DFT results

- orthorhombic Na4Br2IClF4 (Amm2): DD-PBE0 calculated smallest direct gap 4.986 eV
- AgAlS2 (P-4m2): WC+SOC calculated smallest direct gap 1.405 eV [measured: AgAlS2 (I-42d): band gap 3.13 eV (single crystal, room-temperature gap)]